{"formula": "β-MnSe", "expt.": "MnSe (F-43m): band gap 3.4 eV (film)", "xc": "DFT-HSE06", "computed VBM–CBM gap [eV]": 3.26}
{"formula": "NbFePt6", "sg": "No. 123", "xc": "DFT-r2SCAN", "Fermi-level density of states [per eV per atom]": 0.49}
{"formula": "BaMg2Ge2", "sg": "No. 129", "xc": "DFT-r2SCAN", "reflectance dip wavelength [nm]": 660, "R_min at the reflectivity dip [%]": 34}
{"formula": "BiTa7O19", "sg": "No. 188", "case": "chlorine on the oxygen site, Wyckoff position 12l (0.1, 0.38, 0.06), growth limit with the lowest defect formation energy", "xc": "r2SCAN with HSE06 band edges", "remark": "further charges may be stable", "E_f(q = +1, E_F = E_VBM) [eV]": -1.88}
{"formula": "YScN2", "sg": "No. 123", "case": "(1,1) superlattice", "xc": "WC", "mean atomic volume [A^3/atom]": 12.9}
{"formula": "W2MoAl3N6", "sg": "P3m1", "case": "Ru substituting for Mo, 1 in 4", "xc": "PET-OMat-S (machine-learned potential)", "energy of substitution [eV]": 0.61}
{"formula": "C14H6N2O4", "sg": "No. 2", "xc": "r2SCAN+rVV10", "effective hole mass along a direction 14° from the a axis [mₑ]": 1.0, "m* of holes at 14° from the normal to (001) [mₑ]": 3.0, "hole effective mass at 4° from the normal to the ac plane [mₑ]": 18}
{"formula": "Sc3NiC4", "sg": "Immm", "xc": "DFT (LDA)", "mean atomic volume [A^3/atom]": 10.6}